With hybrid DFT (HSE06), we obtain for the neutral V$_{\mathrm{Al}}$ defect (site 4 of 5) in Al$_5$GaP$_2$As$_4$ (#156) (48-atom cell) (remark: doubtful: the moment doesn't fit the electron count, so bands are partly filled on this k-mesh) a calculated largest E$_g$ near the Fermi energy of 0.980 eV, a calculated E$_{LUMO}$ − E$_{HOMO}$ of 0.000 eV, a M$_{tot}$ per cell of 1.5 μ_B and a largest local spin magnetic moment μ$_{spin}$ of 0.293 μ_B.
As measured, ZnSnAs2 (I-42d) has a band gap of 0.7 eV (polycrystal, thermal gap from Arrhenius slope of high-temperature conductivity). Calculations on chalcopyrite zinc tin diarsenide (#122) with PBE0-1/3 yield a calculated largest E$_g$ near the Fermi energy of 1.688 eV and a calculated E$_{LUMO}$ − E$_{HOMO}$ of 1.688 eV.
With HISS, we obtain for the Pd$_{\mathrm{Ni}}$ defect in NiS$_6$F$_2$ (#12) (1 in 4) (remark: not the ground state; doubtful: the moment doesn't fit the electron count, so bands are partly filled on this k-mesh) a calculated largest E$_g$ near the Fermi energy of 1.814 eV, a calculated E$_{LUMO}$ − E$_{HOMO}$ of 0.000 eV, a M$_{tot}$ per cell of 7 μ_B and a largest local spin magnetic moment μ$_{spin}$ of 1.765 μ_B.
Calculations on In2Ga5PAs6 (R3m) with r2SCANh yield a calculated largest E$_g$ near the Fermi energy of 0.889 eV and a calculated E$_{LUMO}$ − E$_{HOMO}$ of 0.889 eV.
In the lab, undoped ZnS (4H, P63mc) shows a band gap of 3.85 eV. Calculations on Nb substituting for Zn (site 2 of 2) in 4H-ZnS (P63mc) (1 in 16) with r2SCAN+D3(BJ)-ATM yield a calculated largest E$_g$ near the Fermi energy of 1.483 eV and a calculated E$_{LUMO}$ − E$_{HOMO}$ of 0.000 eV.
With hybrid DFT (HSE06), we obtain for the neutral W$_{\mathrm{Se}}$ defect (site 1 of 3) in ordered W$_{0.25}$Mo$_{0.75}$Se$_{1.5}$Te$_{0.5}$ (#44) (24-atom cell) (remark: doubtful: the run may have ended in a false, metastable or unconverged electronic or spin state) a calculated largest E$_g$ near the Fermi energy of 0.251 eV and a calculated E$_{LUMO}$ − E$_{HOMO}$ of 0.000 eV.
When undoped CuGaSe2 (chalcopyrite, I-42d) is measured, the band gap is 1.68 eV. With hybrid DFT (HSE06), we obtain for copper-site boron in chalcopyrite copper gallium selenide (I-42d) (1 of 8 replaced) a calculated largest E$_g$ near the Fermi energy of 0.816 eV and a calculated E$_{LUMO}$ − E$_{HOMO}$ of 0.000 eV.
With DFT-LDA, we obtain for the Ge$_{\mathrm{Al}}$ defect in rhombohedral perovskite AlBiO$_3$ (1 in 8) a calculated largest E$_g$ near the Fermi energy of 2.401 eV and a calculated E$_{LUMO}$ − E$_{HOMO}$ of 0.000 eV.